According to r2SCAN, Ag$_5$Cu in P4/mmm, No. 123 has a distance to the convex hull of 44 meV atom⁻¹, a cohesion energy of 3.00 eV/atom, a N(E$_F$) of 0.26 per eV per atom, a bare linear specific-heat coefficient γ$_b$ of 3.72 mJ/(mol K²) and a volumetric mass density of 10.22 g/cm3.
At the PBEsol+DMFT level, GaRhZr in P-62m, No. 189 shows a Sommerfeld coefficient of 5.055 mJ/(mol K²).
At the r2SCAN level, amorphous Zr65Au13Ni12Si10 (remark: a learned potential made the glass) shows a N(E$_F$) of 0.89 per eV per atom and a bare electronic specific heat coefficient of 2.5 ×10⁻⁴ k_B/K per atom.
When RuO2 (P42/mnm) is measured, the Sommerfeld coefficient is 5.13 mJ/(mol K²) (from 1.1 to 10 K, from the heat capacity, on a single crystal). At the PBEsol+DMFT at 600 K level, RuO2 in Pbcn (double counting: following, bands: pbesol, kelvin: 600) shows a share of the density of states projected onto magnetic ions at the poorer gap edge in dynamical mean-field theory (0 if there is no gap or a wide band sets it) of 0.00 % and an electronic heat capacity coefficient by DMFT of 10.2 mJ/(mol K²).
According to r2SCAN, Mn$_4$Sb$_3$ in C2/m, No. 12 has a distance to the convex hull of 36 meV atom⁻¹, a cohesion energy of 3.11 eV/atom, a N(E$_F$) of 0.40 per eV per atom, a bare linear specific-heat coefficient γ$_b$ of 6.65 mJ/(mol K²), a volumetric mass density of 6.69 g/cm3 and a formation energy per atom including spin-orbit coupling of -0.170 eV/atom.
According to PBEsol+DMFT, In$_3$LaTi$_2$ in P4/mmm, No. 123 has a Sommerfeld coefficient of 25.992 mJ/(mol K²).
According to r2SCAN, NiSZr$_3$ in Pnma, No. 62 has a distance to the convex hull of 82 meV atom⁻¹, a cohesion energy of 5.79 eV/atom, a N(E$_F$) of 0.74 per eV per atom, a bare linear specific-heat coefficient γ$_b$ of 8.80 mJ/(mol K²) and a volumetric mass density of 6.54 g/cm3.
According to r2SCAN+rVV10, Te$_2$TlY in R-3m, No. 166 has a vib. entropy (50 K) of 43.6 J/(mol K), a vib. entropy (100 K) of 95.2 J/(mol K), a vib. entropy (200 K) of 158.4 J/(mol K), a vib. entropy (298 K) of 197.2 J/(mol K), a vib. entropy (600 K) of 266.4 J/(mol K) and a vib. entropy (1000 K) of 317.2 J/(mol K).
At the PBEsol+DMFT level, Rh$_3$Y$_2$Zn in R-3m, No. 166 shows a Sommerfeld coefficient of 9.498 mJ/(mol K²).
At the PBEsol+DMFT level, TiMo2Pt in P42/mmc shows a Sommerfeld coefficient of 14.492 mJ/(mol K²).
According to r2SCAN, B$_4$ScW$_3$ in Pmm2, No. 25 has a distance to the convex hull of 66 meV atom⁻¹, a cohesion energy of 7.10 eV/atom, a N(E$_F$) of 0.21 per eV per atom, a bare linear specific-heat coefficient γ$_b$ of 4.00 mJ/(mol K²), a volumetric mass density of 12.33 g/cm3 and a formation energy per atom including spin-orbit coupling of -0.496 eV/atom.
At the r2SCAN level, SnGeSi2 in I-42d shows a C$_v$(50 K) of 22.8 J/(mol K), a C$_v$(100 K) of 46.8 J/(mol K), a C$_v$(200 K) of 76.0 J/(mol K), a C$_v$(298 K) of 87.6 J/(mol K), a C$_v$(600 K) of 96.4 J/(mol K) and a C$_v$(1000 K) of 98.4 J/(mol K).
At the PBEsol+DMFT level, Mg$_3$RuTi$_2$ in P4/mmm, No. 123 shows a Sommerfeld coefficient of 18.054 mJ/(mol K²).
According to PBEsol+DMFT, S$_6$Sn$_2$V in R-3, No. 148 has a Sommerfeld coefficient of 14.274 mJ/(mol K²).
At the r2SCAN+rVV10 level, TaNbHfO$_x$ glass (Ta:Nb:Hf = 78:12:10) (remark: a learned potential made the glass) shows a vibrational entropy at 300 K of 2.47 k_B per atom and an energy of zero-point motion of 71.3 meV atom⁻¹.
At the r2SCAN level, Ga$_2$SnSr$_5$ in I4/mcm, No. 140 shows a distance to the convex hull of 8 meV atom⁻¹, a cohesion energy of 2.77 eV/atom, a N(E$_F$) of 0.53 per eV per atom, a bare linear specific-heat coefficient γ$_b$ of 9.92 mJ/(mol K²), a volumetric mass density of 4.03 g/cm3 and a formation energy per atom including spin-orbit coupling of -0.533 eV/atom.
At the PBEsol+DMFT level, Ga$_2$NiRhSr in I-4m2, No. 119 shows a Sommerfeld coefficient of 3.870 mJ/(mol K²).
According to PBEsol+DMFT, CuNiPt in Imma, No. 74 (P = 4.5 GPa) has a Sommerfeld coefficient of 26.361 mJ/(mol K²).
At the r2SCAN level, AlIrMnNi in F-43m, No. 216 shows a distance to the convex hull of 12 meV atom⁻¹, a cohesion energy of 5.30 eV/atom, a N(E$_F$) of 0.23 per eV per atom, a bare linear specific-heat coefficient γ$_b$ of 2.20 mJ/(mol K²), a volumetric mass density of 10.57 g/cm3 and a formation energy per atom including spin-orbit coupling of -0.642 eV/atom.
According to r2SCAN, AgCrS$_4$Zr in Imma, No. 74 has a C$_v$(50 K) of 42.0 J/(mol K), a C$_v$(100 K) of 90.3 J/(mol K), a C$_v$(200 K) of 141.4 J/(mol K), a C$_v$(298 K) of 158.2 J/(mol K), a C$_v$(600 K) of 170.1 J/(mol K) and a C$_v$(1000 K) of 172.9 J/(mol K).
According to r2SCAN, CuGa$_3$Ti$_{12}$ in P4/mmm, No. 123 has a distance to the convex hull of 30 meV atom⁻¹, a cohesion energy of 4.54 eV/atom, a N(E$_F$) of 0.84 per eV per atom, a bare linear specific-heat coefficient γ$_b$ of 31.8 mJ/(mol K²) and a volumetric mass density of 5.48 g/cm3.
At the PBEsol+DMFT level, BaGaPd$_2$ in R-3m, No. 166 shows a Sommerfeld coefficient of 4.496 mJ/(mol K²).
According to r2SCAN, Ni$_6$S$_5$ in Cmc2$_1$, No. 36 has a distance to the convex hull of 64 meV atom⁻¹, a cohesion energy of 4.28 eV/atom, a N(E$_F$) of 0.48 per eV per atom, a bare linear specific-heat coefficient γ$_b$ of 12.4 mJ/(mol K²) and a volumetric mass density of 5.48 g/cm3.
According to r2SCAN+rVV10, Mo$_6$Te$_6$Zn in C2, No. 5 has a distance to the convex hull of 9 meV atom⁻¹, a cohesion energy of 4.32 eV/atom, a N(E$_F$) of 0.06 per eV per atom, a bare linear specific-heat coefficient γ$_b$ of 1.9 mJ/(mol K²), a volumetric mass density of 7.09 g/cm3 and a formation energy per atom including spin-orbit coupling of -0.261 eV/atom.